Computed values

crystal, symmetry, system, functional, result, lab value
CrPd9Sn2, P4/mmm, -, r2SCAN, electronic density of states at the Fermi level N(EF) 0.70 per eV per atom, -
Zr6CoSn2, P-62m, -, r2SCAN, K0 116 GPa, -
NbNi12Al3, P4/mmm, -, r2SCAN, electronic density of states at the Fermi level N(EF) 0.48 per eV per atom, -
Cu, P6/mmm, -, PET-OMat-S (machine-learned potential), V/N 12 Å³/atom, Cu (Fm-3m): volume 11.50 Å³/atom (diffraction)
SrPt4Sn, F-43m, 119Sn Mössbauer effect, r2SCAN, "δIS (Sn, rel. to CaSnO3 or SnO2) 2.77 mm/s; electric quadrupole splitting at the tin nucleus 0.00 mm/s", -
Tb7RhBr12, R-3, -, r²SCAN+rVV10, C15 -1.5 GPa, -
AuSnSe2, R-3m, -, r²SCAN+rVV10, electric field gradient (EFG) Vzz at tin nuclei 1.43 ×10²¹ V/m²; Sn-site field-gradient asymmetry parameter 0.00; electric field gradient (EFG) Vzz at selenium nuclei 5.27 ×10²¹ V/m²; Se-site field-gradient asymmetry parameter 0.00, -
HfNbMo, I4mm, -, r2SCAN, average interband contribution to Im(ε) in the 800–2500 nm range 39, -
FeZrTaO6, P42nm, -, r²SCAN+U, n(Fe 3d) per atom summed over filled states 5.6; occupied Fe 3d band centre relative to the VBM -5.85 eV; n(Zr 4d) per atom summed over filled states 1.7; occupied Zr 4d band centre relative to the VBM -3.47 eV; n(Ta 5d) per atom summed over filled states 2.3; occupied Ta 5d band centre relative to the VBM -3.91 eV, -
Sb2SiSe5, Cmc21, -, r²SCAN+rVV10, V/N 31 Å³/atom, -
GaAl5N5Sb, R3, -, PBEsol, orientationally averaged effective hole mass (harmonic average) 0.853 m_0; polycrystalline shear modulus in the Voigt-Reuss-Hill approximation 72.25 GPa; aggregate Young's modulus Y (VRH) 185.2 GPa; single-crystal elastic constant C11 248.4 GPa; single-crystal elastic constant C12 100.9 GPa, -
Ba4PbAt4, -, "(001) film, about 11 Å thick (on the ordered crystal's own axes), with Cl for the outermost At", WC, valence band maximum below the vacuum level 2.7 eV, -
SrBi2Ta2O9, Aea2, "(100) surface, ending in half a plane of O over SrBi2Ta2O3, from the bulk band edges", HSE06, E_vac − E_CBM 4.1 eV, "SrBi2Ta2O9 (Cmc21): surface electron affinity 3.4 eV (film, XPS)"
Ba6BiSb2As, P21/c, -, r²SCAN+rVV10 shifted to the HSE06 gap, principal index of refraction at λ = 589 nm with vibration direction 61° from c 3.77; RI at 589 nm (vibration direction 25° from a) 3.76; refractive index at 589 nm for light polarized along b 3.88, -
LaCeN2I, P21/m, -, r²SCAN+rVV10 shifted to the HSE06 gap, refractive index extrapolated to infinite wavelength 2.41; high-frequency relative permittivity 5.79; index of refraction n for 589 nm light 2.58; double refraction at long wavelengths 0.216; Δn at 589 nm 0.269; Vd 8.2, -
AlSb/In0.625Al0.375As0.8125Sb0.1875 on InAs(110), -, -, HSE06 with spin–orbit coupling, barrier height for electrons going from AlSb to In0.625Al0.375As0.8125Sb0.1875 -0.909 eV; barrier height for holes going from AlSb to In0.625Al0.375As0.8125Sb0.1875 0.231 eV; calculated Eg(AlSb) 1.362 eV; calculated Eg(In0.625Al0.375As0.8125Sb0.1875) 0.684 eV, -